Calculated properties

We ran HSE06 with spin–orbit coupling on holes in PbS3 in P21/m and found that its thermopower S with 1e+18 carriers/cm³ at 600 K is 470 uV/K, its thermopower S with 1e+19 carriers/cm³ at 600 K is 285 uV/K, its thermopower S with 1e+20 carriers/cm³ at 600 K is 119 uV/K and its thermopower S with 1e+21 carriers/cm³ at 600 K is 55 uV/K. When Nb$_2$RuB$_2$ in P4/mnc, tetragonal is calculated with r2SCAN, the reflectivity at 450 nm is 51 %, the reflectivity at 550 nm is 51 %, the reflectivity at 633 nm is 54 % and the reflectivity at 650 nm is 54 %. When Sr$_2$MnTiO$_6$ in P4/mmm, tetragonal is calculated with HSE06, the calculated band gap is 1.7 eV. When KNiRhS$_3$ in P2$_1$/m, monoclinic is calculated with HSE06, the calculated band gap is 1.7 eV. We ran r2SCAN on Zr2MnIr4Si3 in P-4m2 and found that its B$_0$ is 215 GPa. We ran r2SCAN on ScCuP2 in Fmm2 and found that its bare Drude plasma energy is 3.41 eV, its smallest principal value of unscreened ħω_p is 1.68 eV, its lowest-energy plasmon is 18.59 eV, its solar absorptance of an opaque sample is 49 %, its daylight transmittance of a 10 nm film is 21 % and its hyperbolic bandwidth is 0.19 eV. When Pb$_2$ReF$_8$ in P-1, triclinic is calculated with r2SCAN+rVV10, the modulus of the Re atomic spin moment with SO coupling is 1.43 Bohr magnetons. When interstitial H in 1T-TiS2 in P-3m1 (in the growth that favours it most) is calculated with r2SCAN+rVV10 with HSE06 band edges, the defect formation energy ΔH$_D$,q (q = +1, E$_F$ = E$_V$) is 0.42 eV and the defect formation energy ΔH$_D$,q (q = 0, E$_F$ = E$_V$) is 1.04 eV. When half-Heusler VRuSb (at 300 K) is calculated with r2SCAN, the wavenumber below which modes carry 50% of the heat in a polycrystal with 100 nm grains is 89 cm-1 and the wavenumber below which modes carry 90% of the heat in a polycrystal with 100 nm grains is 214 cm-1. We ran r2SCAN on K$_3$Ba$_2$TcO$_6$ in C2/m, monoclinic and found that its m$_h$* along a is 2.7 m₀ and its hole mass along the b-axis is 7.1 m₀. When Ba3LaAu2Ga6 in P6/mmm is calculated with r2SCAN, the average volume of barium atoms by Bader partitioning is 27.9 Å3, the average volume of lanthanum atoms by Bader partitioning is 26.1 Å3, the average volume of gold atoms by Bader partitioning is 32.4 Å3 and the average volume of gallium atoms by Bader partitioning is 25.8 Å3. We ran r2SCAN on Fe3Se4S2 in Pm and found that its V/N is 15 A^3/atom. We ran r2SCAN on TiV$_3$S$_8$ in P6$_3$mc, hexagonal and found that its minimum V–S interatomic distance is 2.32 Å and its minimum Ti–S interatomic distance is 2.34 Å. We ran r2SCAN on Fe$_2$RhSi in P4mm, tetragonal and found that its bare Drude plasma energy is 4.25 eV, its smallest principal value of unscreened ħω_p is 3.68 eV, its lowest-energy plasmon is 20.15 eV, its plasmonic quality factor −ε$_1$/ε$_2$ at 633 nm is 0.11, its solar absorptance of an opaque sample is 42 % and its daylight transmittance of a 10 nm film is 23 %. We ran r2SCAN on strontium zinc oxysulfide (SrZnOS) in Cmc2$_1$, orthorhombic (at 300 K) and found that its intragrain lattice thermal conductivity along a for a grain size of 100 nm is 4.0 W/m-K, its lattice thermal conductivity along the b axis within a single 100 nm grain is 2.5 W/m-K and its κ$_L$ ∥ c (within one 100 nm grain) is 4.3 W/m-K. When SrZn2N2 in P-3m1 is calculated with PBEsol, the calculated band gap is 0.6 eV. Measurements on it find a band gap of 1.6 eV (powder). When Tb$_2$MgGe$_2$ in P4/mbm, tetragonal is calculated with r2SCAN, the interband ε$_2$ at 3 eV is 15 and the interband ε$_2$ at 5 eV is 9.5. When CaZn$_3$Al$_4$ in P4/mmm, tetragonal is calculated with PBEsol, the heat of formation is -0.2 eV/atom. We ran r2SCAN+U on FeS2O6 in P-1 and found that its linear pressure coefficient of E$_g$ is -18.6 meV/GPa, its calculated band-gap deformation potential dE_g/d ln V is 0.57 eV, its calculated rate of change of the minimum vertical gap with the natural logarithm of volume is 0.56 eV, its d ln μ/d ln V of the magnetic moment μ is 0.01 and its bulk modulus is 30.7 GPa. We ran SCAN+rVV10 on Fe$_5$Ni$_3$ in I4/mmm, tetragonal and found that its DOS near E$_F$ (about ±0.2 eV) is 0.984 states/eV per atom, its DOS spin polarization near E$_F$ is -71.91 % and its maximum site-projected spin moment is 3.015 Bohr magnetons. When Zn$_2$SiO$_5$ in Imm2, orthorhombic is calculated with r2SCAN, the max. phonon frequency is 1113 cm-1, the frequency of the uppermost LO branch as q → 0 is 1113 cm-1, the average phonon frequency is 424 cm-1, the θ$_D$ (from mean phonon frequency) is 813 K, the width of the largest phonon bandgap is 156 cm-1 and the zero-point energy (ZPE) is 78.8 meV atom⁻¹. When Ni3Pd3Sn2 in Pmmm is calculated with r2SCAN, the Sn 5p orbital occupancy per atom is 2.7 and the occupied Sn 5p band centre relative to E$_F$ is -4.32 eV. We ran RPA+ on HSE06's orbitals on silicon-vacancy-assisted migration of silicon-site boron in silicon (Si) (q=0, unpaired electrons: 1) (remark: The program warned of gap_may_close and lost_moment; this method missed its lab check) and found that its migration energy for three-dimensional diffusion is 2.36 eV. When gamma-H4NBr in P4/nmm (+1.5% uniaxial strain along [100]) is calculated with HSE06+D3 (remark: without LO-TO splitting), the highest Γ-point phonon frequency is 3297 cm-1. As measured, unstrained H4NBr (phase II, disordered cubic (CsCl type), P-43m) has a highest zone-centre phonon of 3135 cm⁻¹ (single crystal, 300 K, F2 N-H stretch (nu3), highest Raman-active fundamental, Raman scattering). When Ba$_5$Re$_3$O$_{15}$Cl in P6$_3$cm, hexagonal is calculated with r2SCAN, the optical dielectric constant is 3.58, the lattice contribution to the static dielectric constant is 8.04, the refractive index is 1.89, the optical anisotropy Δn is 0.061, the sub-bandgap reflectance is 0.095 and the electronic polarizability α$_e$ is 44.9 Å³ per formula unit. When K$_2$HfCl$_4$Br$_2$ in I4/m, tetragonal is calculated with PET-OMAD-S (machine-learned potential), the heat of formation is -1.9 eV/atom. We ran HSE06 on Ag$_2$Pt$_3$O$_8$ in C2/m, monoclinic and found that its calculated energy gap for one spin direction is 3.20 eV. We ran MACE-MPA-0 (machine-learned potential) on MnBeSeTe in P3m1, trigonal and found that its lowest q = 0 optical phonon frequency ν$_{opt}$ (minus sign if imaginary) is 21.33 cm-1. When CaMgBi2 in P4/nmm is calculated with r2SCAN+rVV10, from the Fermi surface, the mean intraband plasma frequency is 4.76 eV. We ran r2SCAN on La$_3$InC in Pm-3m, cubic and found that its small-sphere absorption in water over the 400–700 nm range is 20 μm²/μm³ and its small-sphere absorption in water over the 700–1350 nm range is 5.5 μm²/μm³. When YHfSbO$_6$ in P-31c, trigonal is calculated with r2SCAN with spin–orbit coupling, the VB spin splitting is 0.00 meV, the coefficient α of the SOC-induced valence-band spin splitting is 0.00 eV Å, the spin splitting of the conduction band is 0.00 meV and the spin-splitting coefficient α for conduction electrons is 0.00 eV Å. We ran HSE06 on LiLuSTe in P3m1, trigonal and found that its lowest q = 0 optical phonon frequency ν$_{opt}$ (minus sign if imaginary) is 87.55 cm-1.